formula, space group, system, measured, functional, remark, result
BaAg2(011) contact on ferroelectric orthorhombic HfO2(210), -, -, -, r2SCAN+rVV10 with HSE06 band edges, this method failed a lab check: a barrier's change between two metals on one substrate, electron barrier height 1.54 eV; hole barrier height 4.50 eV
Li3AgNb4O12(321) surface, Im-3, -, -, DFT-r2SCAN, -, surface energy per unit area 1.12 J/m^2
Ag3VS4, Pmn21, -, -, HSE06 + SOC, -, intrinsic a-axis conductivity normalised by the relaxation time τ at 900 K 0.0022 ×10¹⁸ per Ω m s; b-axis electrical conductivity per relaxation time σ/τ of the undoped material at 900 K 0.0017 ×10¹⁸ per Ω m s; ratio of c-axis electrical conductivity to relaxation time at 900 K without doping 0.0025 ×10¹⁸ per Ω m s
Sc6Os6InGa16, Fm-3m, -, -, DFT-r2SCAN, -, formation energy -0.48 eV per atom
cubic HfO2(110) with a NbRuSb(110) overlayer, -, -, -, r2SCAN+rVV10, -, work of separation W_sep 1.97 J/m^2; minimum interfacial distance 1.96 angstrom; interface dipole 1.37 eV
α-quartz GeO2, -, silicon at the germanium position next to an oxygen vacancy, -, DFT-HSE06, -, pairing energy (positive if bound) for Fermi level at the conduction band minimum -1.02 eV; pairing energy (positive if bound) for neutral pair from neutral constituents -1.02 eV
Ag6Cu, I4/mmm, "neutral nitrogen interstitial defect, 35-atom host supercell, Cu-rich regime", -, PET-MAD-S 1.6 (machine-learned potential), -, ΔEf 2.26 eV
MgZnO2, P4/mmm, at 10 GPa, -, DFT-r2SCAN, -, atomic volume 9.1 A^3/atom
Na2BiInTe4, P2/m, -, -, DFT-r2SCAN, -, lowest ω_opt(Γ) (< 0 if imaginary) 37.54 cm^-1
LaYCu3, Cmcm, -, -, DFT-r2SCAN, -, ratio of absorption cross-section to particle volume for a small sphere suspended in water at wavelengths of 400 to 700 nm 29 μm²/μm³; ratio of absorption cross-section to particle volume for a small sphere suspended in water at wavelengths of 700 to 1350 nm 3.5 μm²/μm³
VO(AsO4), Cc, -, -, DFT-r2SCAN, -, electron mass parallel to the b-axis 2.2 mₑ; me* along a 4.1 mₑ; electron effective mass perpendicular to the ab plane 6.0 mₑ
ScInO3, R-3, -, -, DFT-r2SCAN, -, shear modulus of elasticity 77 GPa; E 204 GPa
CaZnOS, P63mc, sulfur vacancy, -, DFT-HSE06, -, (0/2+) CTL above the VBM 1.69 eV; (0/2+) CTL below the CBM 2.35 eV; (1-/0) CTL above the VBM 3.62 eV; (1-/0) CTL below the CBM 0.42 eV; (2-/1-) CTL above the VBM 4.03 eV; (2-/1-) CTL below the CBM 0.01 eV
La3CdAlS7, P63, 600 K, -, DFT-r2SCAN, -, "κL,a 0.86 W/(m·K); lattice thermal conductivity κl in the b direction 0.86 W/(m·K); c-axis phonon thermal conductivity kph 1.1 W/(m·K)"
MoCo, P4/mmm, -, -, DFT-PBEsol, -, lowest ω_opt(Γ) (< 0 if imaginary) 181.7 cm^-1
CaMnIrP2, I-4m2, -, -, DFT-r2SCAN, -, main component Vzz of the EFG tensor at Ca -1.55 ×10²¹ V/m²; ηQ(Ca) 0.08; absolute value of eQV_zz/h at the calcium nucleus 1.53 MHz; maximum calcium nuclear quadrupole resonance (NQR) frequency 0.327 MHz; main component Vzz of the EFG tensor at Mn 1.53 ×10²¹ V/m²
Nb2Ta5, I4/mmm, -, -, MACE-MPA-0 (machine-learned potential), -, formation energy 0.00 eV per atom
Co2AlSi, Fm-3m, "AFM, alternating (001) planes", -, HSEsol, -, atomic volume 10.6 A^3/atom
CsAuPSeS2, C2/m, -, -, DFT-HSE06, -, "calculated smallest direct gap 2.38 eV; calculated energy gap including spin-orbit interaction 2.30 eV; calculated direct gap Eg,dir with spin-orbit coupling included 2.30 eV"
Ca4MgSe5, R-3m, "neutral magnesium antisite on the calcium site (site 2 of 2), supercell of 30 atoms", -, DFT-r2SCAN, -, mean outward relaxation of the nearest neighbours around the defect -0.109 angstrom; maximum atomic displacement in the host lattice 0.127 angstrom
body-centered cubic Nb, -, -, -, DFT-r2SCAN, -, net spin moment 0.00 μB/atom
4H-GaSe, -, -, "GaSe (P63mc): band gap = 3.5 eV (film, 1 layer, 77 K, scanning tunnelling spectroscopy)", DD-r2SCANH, -, calculated widest DOS gap near the Fermi level EF 2.199 eV; calculated ε(lowest unoccupied) − ε(highest occupied) 2.199 eV
TaPt, Cmcm, (010) in-plane biaxial strain of -1.5%, -, DFT-r2SCAN, -, lowest ω_opt(Γ) (< 0 if imaginary) 88.90 cm^-1
TaOBrCl2, C2/m, -, -, r2SCAN+rVV10, -, energy above hull (E_hull) 0.0 meV/atom; atomisation energy per atom 5.00 eV per atom; density 4.86 g cm⁻³; ΔEf with SOC -1.936 eV per atom
AuNb8Se20, C2/m, -, -, r2SCAN+rVV10, -, net spin moment with SOC 1.62 μB per formula unit
Na3Sr4Al5, P63/mmc, -, -, r2SCAN+rVV10, with most of the surface rearranged, area fraction of {0001} facets in the Wulff shape 47.8 %
MgCu2SiSe4, Pmn21, +2.4% [010] uniaxial strain, -, DFT-PBEsol, doubtful, average high-frequency dielectric constant 8.441; zero-frequency electronic refractive index (directional average) 2.905
HfZr2Zn6, P6/mmm, -, -, DFT-r2SCAN, -, unscreened Drude plasma frequency ħω_p 4.44 eV; smallest principal value of unscreened ħω_p 4.25 eV; lowest volume plasmon energy Ep 15.49 eV; negative of the ratio of the real to the imaginary part of the permittivity at 633 nm 0.03; absorptance averaged over the solar spectrum in the opaque limit 48 %; luminous transmittance of a 10 nm thick film 33 %
Ba4As2O(001) with a ScB12(100) overlayer, -, -, -, r2SCAN+rVV10, this method failed a lab check: work of separation, work of separation W_sep 1.65 J/m^2
ordered Hf0.5Zr0.5O2, I41md, -, -, DFT-r2SCAN, -, upper limit of the phonon spectrum 790 cm^-1; mean vibrational frequency 350 cm^-1; Debye temperature from the mean phonon frequency 672 K; max. phononic bandgap width 46 cm^-1; zero-point energy 65.2 meV/atom; mass-specific isochoric heat capacity at 298 K 0.346 J/g·K
Sr2Rh3AgBi4, P-4m2, -, -, r2SCAN+rVV10, -, Sr 4d partial density of states at the Fermi level per eV per Sr atom 0.44; Rh 4d partial density of states at the Fermi level per eV per Rh atom 0.93; Ag 4d partial density of states at the Fermi level per eV per Ag atom 0.10; Bi 6s partial density of states at the Fermi level per eV per Bi atom 0.071; Bi 6p partial density of states at the Fermi level per eV per Bi atom 0.54
Ti3Te4, P63/m, -, -, DFT-HSE06, -, largest magnitude of the magnetisation integrated over one Ti-centred atomic sphere 1.05 μ_B